DFT (r2SCAN) run on CrS3Y [Pnma, orthorhombic] finished: distance to the convex hull = 19 meV/atom, cohesive energy per atom = 5.00 eV per atom, crystal density = 4.13 g/cm^3
DFT (r2SCAN) run on Au3Pt2Sc3 [P-62m, hexagonal] finished: atomic volume = 18.5 Å^3/atom
r2SCAN+rVV10 run on Cr2K2MnSe6 [C2/m, monoclinic] finished: local magnetic moment on Mn = 3.37 Bohr magnetons, local magnetic moment on Cr = 2.91 Bohr magnetons
r2SCAN+rVV10 run on NpS8Tl3U3 [R-3m, rhombohedral] finished: partial DOS of S 3p states at E_F per eV and S atom = 0.044
r2SCAN+rVV10 run on amorphous Al54Hf46 oxynitride with 44% N (remark: a learned potential made the glass; this method failed its lab check; its conductivities tend to be low) finished: k_AF (T = 600 K) = 1.04 W/m-K
DFT (r2SCAN) run on Pt3In on InGaAs2(001) finished: interfacial energy σ = 0.49 J m⁻²
r2SCAN+U run on AsFeLi4O6 [C2, monoclinic] finished: VB1–VB2 splitting in the spin channel of the VBM = 0.04 eV
r2SCAN+rVV10 shifted to the HSE06 gap run on AuI6Na2Te [P1, triclinic] finished: calculated E_onset − E_g = 0.15 eV, photon energy hν at the 10 per micron onset of direct absorption = 0.83 eV, ideal solar cell efficiency for a 0.5 μm thick absorber with direct absorption only = 16.2 %
DFT (r2SCAN) run on Ba4O10Sn3 [I4/mmm, tetragonal], no spin finished: formation energy per atom = -2.53 eV per atom
r2SCANh run on anatase TiO2 [I41/amd] finished: atomic volume = 11.3 Å^3/atom; vs measured: volume = 11.36 Å³/atom (diffraction)
r2SCAN+rVV10 run on amorphous Sb22Ge14Se64 (remark: a learned potential made the glass) finished: volumetric mass density = 4.68 g/cm^3
PBE0 run on hexagonal La2O3, Hf replacing La adjacent to Hf replacing La finished: association energy (Hf_La^{1+} + Hf_La^{1+} → (Hf_La–Hf_La)^{2+}, > 0 is attractive) = 0.20 eV
DFT (r2SCAN) run on Mg4Sr5 [C2/m, monoclinic] finished: elastic tensor component C11 = 16.5 GPa, elastic tensor component C12 = 16.5 GPa, elastic tensor component C13 = 12.8 GPa, elastic tensor component C22 = 24.7 GPa, elastic tensor component C23 = 15.5 GPa, elastic tensor component C33 = 28.2 GPa
DFT (r2SCAN) run on N2TaZr [P-62m, hexagonal], on the lattice of TaNbN2 finished: basal-plane ρ_e-ph at 300 K = 18.39 uOhm cm, ρ_c (phonon-limited, 300 K) = 35.22 uOhm cm, EPC constant λ = 0.433, electronic MFP λ_e (T = 300 K) = 5.352 nm
r2SCAN with spin-orbit coupling run on MgCd2ZnSe4 [I-4] finished: r2SCAN valence-band split-off energy = 0.362 eV, r2SCAN spin splitting at the valence band maximum = 0.000 meV, linear-in-k spin-splitting parameter of the valence band edge from r²SCAN = 0.06 eV Å, Rashba contribution to the spin texture at the valence band edge (r2SCAN) = 0.00 %, r²SCAN VB-edge uniaxial spin fraction = 50 %
r2SCAN+rVV10 run on tetragonal PtS(112)/rhombohedral KNO3(11-20) finished: work of interfacial separation = 0.589 J m⁻², shortest interatomic distance across the interface = 2.18 Å, interface dipole = 1.84 eV